formula	space group	experiment	theory	result
rhombohedral CrAgSe2	R-3m, no. 166	CrAgSe2 (hexagonal delafossite-type, polar R3m): ordered moment 2.53 μB (for Cr, 1.5 K, neutron powder diffraction)	r2SCAN	largest sphere-integrated spin magnetic moment 3.01 μ_B
TlCrP2O7	P21/c	-	r2SCAN+U	largest sphere-integrated spin magnetic moment 2.41 μ_B; energy difference E_non-AM − EAM between the most stable non-altermagnetic and altermagnetic orders -0.9 meV per magnetic atom
NaPuBr6	R-3	-	r2SCAN+U	largest sphere-integrated spin magnetic moment 3.74 μ_B
hexagonal Ga3FeLa2	P63/mmc, no. 194	-	r2SCAN	largest sphere-integrated spin magnetic moment 2.74 μ_B; energy difference E_non-AM − EAM between the most stable non-altermagnetic and altermagnetic orders -34 meV per magnetic atom
tetragonal Ni9Fe2Ta	P4/mmm, no. 123	-	r2SCAN	largest sphere-integrated spin magnetic moment 3.28 μ_B
BaVAs2O8	P21/c	-	r2SCAN+U	largest sphere-integrated spin magnetic moment 0.70 μ_B; energy difference E_non-AM − EAM between the most stable non-altermagnetic and altermagnetic orders 0.0 meV per magnetic atom
monoclinic FeNi3Se8	C2/m, no. 12	-	r2SCAN+rVV10	largest sphere-integrated spin magnetic moment 1.78 μ_B
tetragonal V4SrO9	P4/n, no. 85	-	r2SCAN+U	largest sphere-integrated spin magnetic moment 0.70 μ_B; average spin splitting within 1 eV below the valence band maximum 0.024 eV; average spin splitting in the lowest 1 eV of unoccupied states 0.024 eV; energy difference E_non-AM − EAM between the most stable non-altermagnetic and altermagnetic orders -0.1 meV per magnetic atom
cubic IrZnRa2O6	Fm-3m, no. 225	-	r2SCAN	largest sphere-integrated spin magnetic moment 1.10 μ_B
tetragonal SrBaSb	P4/nmm, no. 129	-	r2SCAN+rVV10	largest sphere-integrated spin magnetic moment 0.21 μ_B
Ba2SrF8	C2/m	-	r2SCAN	largest sphere-integrated spin magnetic moment 0.55 μ_B
tetragonal HfPtNiO6	P42nm, no. 102	-	r2SCAN+U	largest sphere-integrated spin magnetic moment 1.56 μ_B; energy difference E_non-AM − EAM between the most stable non-altermagnetic and altermagnetic orders -84 meV per magnetic atom
orthorhombic Al3MoV12	Pmmm, no. 47	-	r2SCAN	largest sphere-integrated spin magnetic moment 0.41 μ_B
FrAgNpSe3	Cmcm	-	r2SCAN+rVV10	largest sphere-integrated spin magnetic moment 3.09 μ_B
rhombohedral MnGeS3O12	R3c, no. 161	-	r2SCAN+U	largest sphere-integrated spin magnetic moment 4.27 μ_B; average spin splitting within 1 eV below the valence band maximum 0.003 eV; average spin splitting in the lowest 1 eV of unoccupied states 0.00 eV; energy difference E_non-AM − EAM between the most stable non-altermagnetic and altermagnetic orders 0.4 meV per magnetic atom
Mg6CoVO8	P4/mmm	-	r2SCAN+U	largest sphere-integrated spin magnetic moment 2.56 μ_B
triclinic BaCuS2O8	P-1, no. 2	-	r2SCAN+U	largest sphere-integrated spin magnetic moment 0.78 μ_B
Y3RuO7	Amm2	-	r2SCAN	largest sphere-integrated spin magnetic moment 1.52 μ_B; average spin splitting within 1 eV below the valence band maximum 0.016 eV; average spin splitting in the lowest 1 eV of unoccupied states 0.007 eV; energy difference E_non-AM − EAM between the most stable non-altermagnetic and altermagnetic orders -0.5 meV per magnetic atom